Computed values

C$_{10}$H$_{4}$ClNO$_{2}$S$_{2}$ (Pnma, No. 62) was studied in hybrid DFT (HSE06), where its calculated E$_{g}$ (direct) equals 1.94 eV and its calculated electronic band gap E$_{g}$ with SOC included equals 1.68 eV.

Sr$_{2}$CaIrO$_{6}$ (I4/m, No. 87) was studied in DFT (r2SCAN), where its calculated E$_{g}$ (direct) equals 0.86 eV and its calculated electronic band gap E$_{g}$ with SOC included equals 0.58 eV.

K3LiCr2Cl9 (P-3m1) was studied in hybrid DFT (HSE06), where its calculated E$_{g}$ (direct) equals 0.56 eV.

Cu2HgGeTe3S (Cm) was studied in hybrid DFT (HSE06), where its calculated E$_{g}$ (direct) equals 0.50 eV.

Within hybrid DFT (HSE06), PbPu(HF$_{2}$)$_{2}$F$_{4}$ (C2/m, No. 12) is found to have a calculated E$_{g}$ (direct) of 3.27 eV.

Within DFT (r2SCAN), Cl$_6$IrNa$_3$ (P2$_1$/c, monoclinic) is found to have a calculated E$_{g}$ (direct) of 2.39 eV and a calculated electronic band gap E$_{g}$ with SOC included of 2.26 eV.

Within hybrid DFT (HSE06), LaCuNb$_{2}$O$_{7}$Br (P4/mmm, No. 123) is found to have a calculated E$_{g}$ (direct) of 1.82 eV.

Within hybrid DFT (HSE06), C15H11AsOS2 (Cc) is found to have a calculated E$_{g}$ (direct) of 3.33 eV and a calculated electronic band gap E$_{g}$ with SOC included of 3.28 eV.

Ca3NpPu2N6 (C2/m) was studied in hybrid DFT (HSE06), where its calculated E$_{g}$ (direct) equals 0.97 eV.

Within hybrid DFT (HSE06), magnesium germanium nitride (MgGeN$_{2}$) (P4$_{1}$2$_{1}$2, No. 92) is found to have a calculated E$_{g}$ (direct) of 3.96 eV and a calculated electronic band gap E$_{g}$ with SOC included of 3.96 eV. As measured, MgGeN2 (Pna21) has a band gap of 4.28 eV (film, optical transmittance).

LiUBr$_{4}$ (C2/m, No. 12) was studied in hybrid DFT (HSE06), where its calculated E$_{g}$ (direct) equals 2.21 eV.

Within DFT (r2SCAN), cobalt sulfarsenide (CoAsS) (Pca2$_{1}$, No. 29) is found to have a calculated E$_{g}$ (direct) of 1.41 eV.

NaIn$_{5}$Br$_{6}$ (C2/m, No. 12) was studied in hybrid DFT (HSE06), where its calculated E$_{g}$ (direct) equals 1.63 eV and its calculated electronic band gap E$_{g}$ with SOC included equals 1.50 eV.

Within DFT (r2SCAN), Sr$_{4}$HgF$_{10}$ (I4/m, No. 87) is found to have a calculated E$_{g}$ (direct) of 4.39 eV and a calculated electronic band gap E$_{g}$ with SOC included of 4.09 eV.

Within DFT (r2SCAN), sillimanite (Al$_{2}$SiO$_{5}$) is found to have a calculated E$_{g}$ (direct) of 6.12 eV. Experimentally, Al2SiO5 (Pnma) has a band gap of 9.1 eV (single crystal, XPS valence edge plus core-level electron energy loss onset).

Within DFT (r2SCAN), Sr2LaPaO6 (P21/c) is found to have a calculated E$_{g}$ (direct) of 3.93 eV and a calculated electronic band gap E$_{g}$ with SOC included of 3.50 eV.

Rb2SnSe2S (P-1) was studied in hybrid DFT (HSE06), where its calculated E$_{g}$ (direct) equals 3.01 eV, its calculated electronic band gap E$_{g}$ with SOC included equals 2.87 eV and its calculated min. direct gap (incl. SOC) equals 2.94 eV.

Within r2SCAN+U, CuVF$_{4}$ (P2$_{1}$, No. 4) is found to have a calculated E$_{g}$ (direct) of 0.13 eV.

ScAsTe (Pnma) was studied in hybrid DFT (HSE06), where its calculated E$_{g}$ (direct) equals 0.61 eV, its calculated electronic band gap E$_{g}$ with SOC included equals 0.46 eV, its calculated density equals 6.18 g/cm3 and its formation energy ΔE$_{cp}$ relative to the most competing phases equals 37 meV atom⁻¹.

Within hybrid DFT (HSE06), Na$_{2}$NiPd$_{2}$O$_{6}$ (C2/m, No. 12) is found to have a calculated E$_{g}$ (direct) of 2.75 eV.

Within hybrid DFT (HSE06), Na2Cd3SnO6 (Fddd) is found to have a calculated E$_{g}$ (direct) of 2.38 eV, a calculated density of 6.58 g/cm3 and a formation energy ΔE$_{cp}$ relative to the most competing phases of 31 meV atom⁻¹.

ordered Bi$_{2}$Te$_{1.5}$Se$_{1.5}$ (R3m, No. 160) was studied in hybrid DFT (HSE06), where its calculated E$_{g}$ (direct) equals 0.63 eV, its calculated electronic band gap E$_{g}$ with SOC included equals 0.16 eV and its calculated min. direct gap (incl. SOC) equals 0.16 eV.

Within r2SCAN+rVV10, RbTi$_{2}$Br$_{9}$ (P2/c, No. 13) is found to have a calculated E$_{g}$ (direct) of 1.86 eV.

Within r2SCAN+rVV10, Cs$_{2}$TaSeCl$_{5}$ (I4mm, No. 107) is found to have a calculated E$_{g}$ (direct) of 2.22 eV and a calculated electronic band gap E$_{g}$ with SOC included of 2.04 eV.

cubic Ba$_{2}$BiTaO$_{6}$ (Fm$\bar{3}$m, No. 225) was studied in DFT (r2SCAN), where its calculated E$_{g}$ (direct) equals 3.00 eV and its calculated electronic band gap E$_{g}$ with SOC included equals 2.31 eV. Measurements on Ba2BiTaO6 (R-3) find a band gap of 3.2 eV (film, 40 nm, optical absorption).

Within hybrid DFT (HSE06), SrCa$_{2}$SnBr$_{8}$ (P2/m, No. 10) is found to have a calculated E$_{g}$ (direct) of 3.99 eV, a calculated electronic band gap E$_{g}$ with SOC included of 3.86 eV and a calculated min. direct gap (incl. SOC) of 3.88 eV.

Within GW (G0W0 from r2SCAN), Nb2S9 (P-1) is found to have a calculated E$_{g}$ (direct) of 2.26 eV, a Z(VBM) of 0.75, a Z factor at the conduction band edge of 0.76, a calculated electronic band gap E$_{g}$ with SOC included of 2.19 eV and a calculated min. direct gap (incl. SOC) of 2.26 eV.

RbGdS$_{4}$ (P4/nbm, No. 125) was studied in hybrid DFT (HSE06), where its calculated E$_{g}$ (direct) equals 2.49 eV.

YbCoH$_{3}$ (Pm$\bar{3}$m, No. 221) was studied in hybrid DFT (HSE06), where its calculated E$_{g}$ (direct) equals 2.69 eV.

Within hybrid DFT (HSE06), Cu(SO$_{2}$)$_{2}$(PF$_{6}$)$_{2}$ (Fdd2, No. 43) is found to have a calculated E$_{g}$ (direct) of 4.58 eV.

Within hybrid DFT (HSE06), sodium hydrazinidoborane (NaBN$_{2}$H$_{6}$) (P2$_{1}$/c, No. 14) is found to have a calculated E$_{g}$ (direct) of 5.86 eV and a calculated electronic band gap E$_{g}$ with SOC included of 5.84 eV.

Within BEEF-vdW, In4(P2S6)3 (P21/c) is found to have a calculated E$_{g}$ (direct) of 1.43 eV.